DFT results

At the a learned potential, quasi-harmonic to first order, at constant pressure, without any electrons' part, on a structure that the potential relaxed and DFT didn't level, magnesium zinc tin arsenide (MgZnSn2As4) [I-4] shows a C_p at 300 K (MLIP) of 187.2 J/(mol K).
According to r²SCAN, intermetallic La4Mg3Co2 [P2/m] has an E_hull of 55 meV per atom, a cohesive energy of the solid of 3.42 eV/atom, a total DOS at the Fermi energy of 0.82 per eV per atom, a Sommerfeld constant without mass enhancement of 17.37 mJ/(mol K²) and a ρ_calc of 5.02 g/cm³.
At the r2SCAN+U level, MgTi2O4 [I41/a] shows a constant-volume heat capacity at 50 K of 8.4 J/(mol K), a constant-volume heat capacity at 100 K of 37.8 J/(mol K), a constant-volume heat capacity at 200 K of 98.0 J/(mol K), a constant-volume heat capacity at 298 K of 130.2 J/(mol K), a constant-volume heat capacity at 600 K of 161.7 J/(mol K) and a constant-volume heat capacity at 1000 K of 169.4 J/(mol K).
According to r²SCAN, rock-salt InP [Fm-3m] has a vibrational entropy at 50 K of 9.4 J/(mol K), a vibrational entropy at 100 K of 28.0 J/(mol K), a vibrational entropy at 200 K of 56.2 J/(mol K), a vibrational entropy at 298 K of 74.8 J/(mol K), a vibrational entropy at 600 K of 108.8 J/(mol K) and a vibrational entropy at 1000 K of 134.2 J/(mol K). In experiments on InP (F-43m), the standard entropy is 59.8 J/(mol K) (298.15 K, evaluated compilation).
At the r²SCAN level, intermetallic CaPtAl9 [P6_3/mmc] shows an E_hull of 49 meV per atom, a cohesive energy of the solid of 4.00 eV/atom, a total DOS at the Fermi energy of 0.29 per eV per atom, a Sommerfeld constant without mass enhancement of 7.5 mJ/(mol K²), a ρ_calc of 3.92 g/cm³ and a SOC-corrected formation energy of -0.351 eV/atom.
According to r²SCAN, Ti2Si2AsSe [P4mm] has an E_hull of 43 meV per atom, a cohesive energy of the solid of 4.80 eV/atom, a total DOS at the Fermi energy of 0.34 per eV per atom, a Sommerfeld constant without mass enhancement of 4.80 mJ/(mol K²) and a ρ_calc of 5.32 g/cm³.
At the r2SCAN+rVV10 level, strontium copper antimonide (SrCuSb) [P6_3/mmc] shows a vibrational entropy at 50 K of 16.5 J/(mol K), a vibrational entropy at 100 K of 49.2 J/(mol K), a vibrational entropy at 200 K of 94.2 J/(mol K), a vibrational entropy at 298 K of 122.7 J/(mol K), a vibrational entropy at 600 K of 174.3 J/(mol K) and a vibrational entropy at 1000 K of 212.4 J/(mol K).
According to r²SCAN, intermetallic Ti3V3Sn2 [R32] has an E_hull of 102 meV per atom, a cohesive energy of the solid of 4.55 eV/atom, a total DOS at the Fermi energy of 0.86 per eV per atom, a Sommerfeld constant without mass enhancement of 16.16 mJ/(mol K²), a ρ_calc of 6.55 g/cm³ and a SOC-corrected formation energy of -0.224 eV/atom.
At the r²SCAN level, yttrium rhodium hydride (YRhH3) [Cmcm] shows an E_hull of 0.0 meV per atom, a cohesive energy of the solid of 4.02 eV/atom, a total DOS at the Fermi energy of 0.10 per eV per atom, a Sommerfeld constant without mass enhancement of 1.15 mJ/(mol K²) and a ρ_calc of 6.45 g/cm³.
At the r2SCAN+rVV10 level, Mg(NO3)2·2H2O [P21/c] shows a constant-volume heat capacity at 50 K of 38 J/(mol K), a constant-volume heat capacity at 100 K of 98 J/(mol K), a constant-volume heat capacity at 200 K of 165 J/(mol K), a constant-volume heat capacity at 298 K of 208 J/(mol K), a constant-volume heat capacity at 600 K of 279 J/(mol K) and a constant-volume heat capacity at 1000 K of 318 J/(mol K).
According to r2SCAN+rVV10, intermetallic Mg2SnBi [P4/mmm] has an E_hull of 161 meV per atom, a cohesive energy of the solid of 2.49 eV/atom, a total DOS at the Fermi energy of 0.40 per eV per atom, a Sommerfeld constant without mass enhancement of 3.72 mJ/(mol K²), a ρ_calc of 6.31 g/cm³ and a SOC-corrected formation energy of -0.067 eV/atom.
According to r²SCAN, intermetallic AgGa3Al [P6_3mc] has an E_hull of 99 meV per atom, a cohesive energy of the solid of 2.91 eV/atom, a total DOS at the Fermi energy of 0.32 per eV per atom, a Sommerfeld constant without mass enhancement of 3.80 mJ/(mol K²) and a ρ_calc of 6.72 g/cm³.
At the r2SCAN+rVV10 level, a-Al0.64Sr0.22Hf0.07Si0.07O1.46 (remark: a learned potential made the glass) shows a vibrational entropy S_vib at 300 K of 2.03 k_B per atom and a zero-point energy of 82.4 meV per atom.
At the r2SCAN, quasi-harmonic to first order, at constant pressure, with the electrons' part, if any level, CoPt3 [Pm-3m] shows a r2SCAN-calculated heat capacity Cp at 300 K of 100.4 J/(mol K).
According to r²SCAN, chalcopyrite CuGaS2 [I-42d] has a volume V at T = 300 K of 18.79 Å³ per atom, a density at 300 K of 4.36 g/cm³, a static-lattice bulk modulus of 86 GPa, a bulk modulus at 0 K of 84 GPa, a bulk modulus at 300 K of 82 GPa and a heat capacity at constant pressure (T = 300 K) of 90.8 J/(mol K). In experiments on it, the volume is 18.72 Å³/atom (diffraction), the density is 4.35 g/cm³ (gallite, calculated from X-ray cell), the bulk modulus is 97 GPa (chalcopyrite) and the heat capacity is 89.2 J/(mol K) (single crystal).
At the r²SCAN level, MnZn8 [I4/mmm] shows an E_hull of 24 meV per atom, a cohesive energy of the solid of 1.69 eV/atom, a total DOS at the Fermi energy of 0.29 per eV per atom, a Sommerfeld constant without mass enhancement of 6.21 mJ/(mol K²) and a ρ_calc of 7.58 g/cm³.
According to PBEsol+DMFT, intermetallic CoNi3 [P-6m2] has a Sommerfeld coefficient γ of 70.48 mJ/(mol K²).
According to r²SCAN, Fe71Nb12P17 metallic glass (remark: a learned potential made the glass) has a vibrational entropy S_vib at 300 K of 3.50 k_B per atom and a zero-point energy of 38.6 meV per atom.
According to r²SCAN, copper zinc indium sulfide (Cu2ZnInS4) [I-42m] has an E_hull of 19 meV per atom, a cohesive energy of the solid of 3.56 eV/atom, a total DOS at the Fermi energy of 0.56 per eV per atom, a Sommerfeld constant without mass enhancement of 10.56 mJ/(mol K²) and a ρ_calc of 4.57 g/cm³.
According to r²SCAN, intermetallic BaIrZn2Sn [P4/mmm] has an E_hull of 124 meV per atom, a cohesive energy of the solid of 3.46 eV/atom, a total DOS at the Fermi energy of 0.58 per eV per atom, a Sommerfeld constant without mass enhancement of 6.80 mJ/(mol K²), a ρ_calc of 7.79 g/cm³ and a SOC-corrected formation energy of -0.388 eV/atom.
At the a learned potential, quasi-harmonic to first order, at constant pressure, without any electrons' part, on a structure that the potential relaxed and DFT didn't level, Ti4Ge3Si [P2_1/m] shows a C_p at 300 K (MLIP) of 181.6 J/(mol K).
At the PBEsol+DMFT level, the (010) face of Ta2NbAsP2 [Amm2] (thickness t = 10.0 Å) shows a Sommerfeld coefficient γ of 2.274 mJ/(mol K²).
According to PET-MAD, harmonic, at constant volume, on a structure that the potential relaxed and DFT didn't, scandium tin telluride (Sc2SnTe5) [Cm] has a constant-volume heat capacity C_V at 298 K (MLIP, harmonic approximation) of 193.6 J/(mol K).
According to r²SCAN, intermetallic In3Ga [Imm2] has a cohesive energy of the solid of 2.44 eV/atom, a total DOS at the Fermi energy of 0.44 per eV per atom, a Sommerfeld constant without mass enhancement of 4.12 mJ/(mol K²) and a ρ_calc of 6.97 g/cm³.